Calculated properties

formula  symmetry  case  method  remark  result  experimental value
Y2NiSnSe6  C2/m  -  r2SCAN+rVV10  -  E_form -1.18 eV per atom  -
Tb4PtGa12  Im-3m  -  r2SCAN  -  relative increase in electrical resistivity with temperature at 300 K 0.35 % per K; volume resistivity at 77 K 4.9 uOhm cm; lowest 8 nm nanowire resistivity among the three axes at 300 K 60 uOhm cm; current-weighted MFP at 300 K 11 nm; Drude lifetime τ_D at T = 300 K 14 fs; κ_el at 300 K from the Wiedemann–Franz relation 27 W m⁻¹ K⁻¹  -
monoclinic H2CdO2  -  -  evGW@r2SCAN  -  calculated minimum direct band gap 4.656 eV  -
Sr2PuCl8  C2/m  -  r2SCAN+U  -  electric field gradient (EFG) V_zz at strontium nuclei -3.01 ×10²¹ V/m²; η of the EFG at Sr 0.99; abs(C_Q) for Sr 22.2 MHz; position of the highest-frequency peak in the strontium NQR spectrum 3.38 MHz  -
MnMo2O8  P-1  -  r2SCAN+U+rVV10  without LO-TO splitting  highest-frequency Γ mode without LO–TO splitting 1043 cm⁻¹  -
TiV3O9  Cc  -  r2SCAN+U  -  calculated direct band gap 0.54 eV  -
L10 VPt  -  -  r2SCAN  With all its spins parallel, the crystal lies 43 meV per spin above this order in r2SCAN, which is far less than in the model. So its spins don't follow the model, and none of these values can be relied on  antiferromagnetic-to-paramagnetic transition temperature 320 K; magnetic transition temperature (MFA) 511 K; Curie-Weiss temperature θ_CW -1340 K; bandwidth of the spin-wave dispersion 269 meV; largest spin-wave velocity 100 km s⁻¹  -
NaLiSn2Br3Cl3  R3  -  r2SCAN+rVV10  -  ρ 3.57 g/cm³; energy relative to competing phases 48 meV atom⁻¹; cohesive energy per atom 3.17 eV per atom  -
InLaPd2  R-3m  -  PET-MAD-S 1.6 (machine-learned potential)  -  C44 21.53 GPa; Poisson's ratio (Hill) 0.330; v_L (polycrystal) 3.485 km s⁻¹; S-wave velocity of the polycrystalline material 1.756 km s⁻¹; Debye temperature from elastic constants 208.6 K  -
GaV2O5  P-1  -  r2SCAN  -  E_form -2.48 eV per atom  -
RbSrTiBr6  Cc  -  HSE06  -  calculated energy gap 2.63 eV  -
AgZn2MnSe4  I-42m  -  r2SCAN + SOC  -  Ag orbital magnetic moment (spin quantization axis along c) 0.002 μB; m_orb(Ag) for M ∥ a 0.007 μB  -
CsPbIBr2  Pmn21  -  PBEsol  -  CBM effective mass 0.61 m_e  -
Zr8O3N  C2/m  -  r2SCAN  -  ⟨ε_2^inter⟩ (800–2500 nm) 29  -
Mn4C  Pm-3m  -  SevenNet-l3i5 (machine-learned potential)  without LO-TO splitting  highest-frequency Γ mode without LO–TO splitting 676 cm⁻¹  -
K2TiO3  Cmcm  holes  HSE06 + SOC  -  Seebeck coefficient α for a doping density of 1e+18/cm³ at 600 K 778 uV/K; Seebeck coefficient α for a doping density of 1e+19/cm³ at 600 K 580 uV/K; Seebeck coefficient α for a doping density of 1e+20/cm³ at 600 K 383 uV/K; Seebeck coefficient α for a doping density of 1e+21/cm³ at 600 K 198 uV/K  -
Sn4Se3SC4N4F4  Pm  -1.5% biaxial strain parallel to (001)  B3PW91  -  calculated energy gap 3.74 eV  -
BaSr2GaO4F  I4/mcm  (112) surface plane, terminated by half a layer of Ga2F2 over O  r2SCAN  -  surface energy per unit area 0.99 J m⁻²  -
tetragonal Ba2YCu3O6  P4/mmm  at a temperature of 300 K  r2SCAN  -  lattice thermal conductivity 4.1 W m⁻¹ K⁻¹; isotopically pure lattice thermal conductivity 4.1 W m⁻¹ K⁻¹; lattice thermal conductivity κ_L for 100 nm grains 3.2 W m⁻¹ K⁻¹; thermal diffusivity of the lattice 1.7 mm²/s; ρc_v 2.40 MJ/(m³ K); heat-capacity-weighted anharmonic phonon linewidth as a percentage of frequency 3.2  -
Mg2CdZnO4  I-42m  Tb(Cd)  HSE06  further charges may be stable; 4f levels left out  ε(+/0) − E_v 2.92 eV; donor ionization energy (+/0) 0.07 eV  -
GaAl4Sb5  Imm2  O on Sb's site, site 4d at 0 0.1 0.75, in the growth that favours it most  r2SCAN+rVV10 with HSE06 band edges  further charges may be stable  defect formation energy ΔH_D,q (q = +1, E_F = E_V) 2.75 eV; defect formation energy ΔH_D,q (q = 0, E_F = E_V) 3.31 eV; defect formation energy ΔH_D,q (q = -1, E_F = E_V) 3.74 eV; defect formation energy ΔH_D,q (q = -2, E_F = E_V) 5.52 eV; defect formation energy ΔH_D,q (q = -3, E_F = E_V) 7.09 eV  -
Hf8C3N2  C2/m  -  r2SCAN  -  ρ 12.86 g/cm³; energy relative to competing phases 19 meV atom⁻¹; cohesive energy per atom 7.56 eV per atom; density of states at the Fermi level 0.37 per eV per atom  -
CaCoOS  Cmc21  -  SCAN+rVV10  -  largest local magnetic moment (spin contribution) 2.389 μB  CaCoOS (P63mc): ordered moment = 2.72 μB (for Co, 8 K, neutron powder diffraction)
V3IrPt2  P4/mmm  -  r2SCAN  -  total magnetic moment per atom 0.00 μB/atom  -